compound  symmetry  system  functional  result  measured
K₂MgPdF₆  P4/mmm, no. 123  -  r2SCAN meta-GGA  mass per unit volume 3.78 g cm⁻³; decomposition energy (negative if stable) 12 meV per atom; atomization energy per atom 4.11 eV/atom  -
CsCl-type CaPd  -  -  GGA-PBEsol  volume 21 Å^3/atom  -
TiMoB₂  Amm2, no. 38  (013) face  r2SCAN meta-GGA  E_surf 3.6 J m-2  -
Nb₄WTe₄  I4/m, no. 87  -  r2SCAN meta-GGA  volume 24 Å^3/atom  -
Rb₂PoO₃  P2₁/c, no. 14  -  r2SCAN meta-GGA  calculated Eg 3.6 eV  -
Y₃LuPt₄Sb₄  P4̄3m, no. 215  -  DFT-LDA  volume 22 Å^3/atom  -
KYS₂  R3̄m, no. 166  -  HSEsol  volume 25 Å^3/atom  volume 25.54 Å³/atom (293 K, diffraction)
zinc-blende GaAs  F-43m  neutral Cu interstitial, 32-atom cell  r2SCAN meta-GGA  largest displacement of a host atom 0.066 Å  -